1. cubic GaSb: PET-OMAD-S (machine-learned potential) B_0 48 GPa [experiment: bulk modulus = 56 GPa (polycrystal, 298 K)]
2. Ga5Al(BO3)6 (P-1): DFT-r2SCAN mean atomic volume 8.5 Å^3/atom
3. Cs2HfF6 (P-3m1): DFT-HSE06 computed smallest direct band-gap energy E_g,dir 9.37 eV, calculated density 5.01 g/cm^3
4. K3NaVBr6 (R-3m): r2SCAN+U computed band gap 3.17 eV
5. NaNb3B8 (P6/mmm): DFT-r2SCAN electrical resistivity at 300 K 15.8 μΩ·cm
6. NaAg2 (Fd-3m): DFT-PBE mean atomic volume 21.8 Å^3/atom [experiment: volume = 20.72 Å³/atom (diffraction)]
7. D022 TaNi3: phonons alone in PBEsol, at 300 K electron mean free path at 300 K 14.5 nm
8. CdSiAs2 (P-4m2): DFT-r2SCAN computed band gap 0.00 eV [experiment: CdSiAs2 (chalcopyrite, I-42d): band gap = 1.55 eV]